Simulation summary

r²SCAN predicts that SrSF [C2/m] has a cell volume per atom of 19.6 Å³/atom. r2SCAN+U gives pyrochlore Tm2Mn2O7 a cell volume per atom of 10.7 Å³/atom. GGA-PBEsol predicts that AgTlVF6 [F-43m] (biaxial ε_∥ = -1.5%, (111) plane) has a cell volume per atom of 16.8 Å³/atom. r2SCAN+rVV10 gives K2CdPuS4 [P2/m] a cell volume per atom of 25.0 Å³/atom. r²SCAN predicts that Zr5TiZn6 [Cmmm] has a cell volume per atom of 17.8 Å³/atom. Experimentally, In2O3 (Ia-3) has a volume of 12.94 Å³/atom (diffraction). SevenNet-l3i5 (machine-learned potential) gives bixbyite In2O3 [Ia-3] a cell volume per atom of 13.7 Å³/atom. Experiment gives unstrained MgTe (P63mc) a volume of 33.00 Å³/atom (diffraction). HSE12s gives wurtzite MgTe [P63mc] (+1.5% biaxial strain in the (0001) plane) a cell volume per atom of 34.1 Å³/atom. GGA-PBEsol gives La4Ru4SnGeSi2 [I4mm] a cell volume per atom of 21.8 Å³/atom. PET-MAD-S 1.6 (machine-learned potential) gives VW2Si6 [I4/mmm] a cell volume per atom of 13.0 Å³/atom. PET-MAD-S 1.6 (machine-learned potential) predicts that Ta5Ga3 [I4/mcm] (biaxial ε_∥ = +1.6%, (110) plane) has a cell volume per atom of 16.9 Å³/atom. r²SCAN gives ThTaN3 [Pnma] a cell volume per atom of 13.1 Å³/atom. r²SCAN predicts that Pd2CoAu [P4/mmm] has a cell volume per atom of 14.8 Å³/atom. r²SCAN gives YCo4Al8 [I4/mmm] a cell volume per atom of 14.1 Å³/atom. r²SCAN predicts that Rb2MoCl4Br2 [I4/mmm] has a cell volume per atom of 30.2 Å³/atom. r²SCAN gives LaIn5 [Immm] a cell volume per atom of 26.7 Å³/atom. Experiment gives unstrained CaWO4 (I41/a) a volume of 13.04 Å³/atom (298 K, diffraction). PET-MAD-S 1.6 (machine-learned potential) gives CaWO4 [I41/a] (-0.75% biaxial strain in the (001) plane) a cell volume per atom of 12.9 Å³/atom.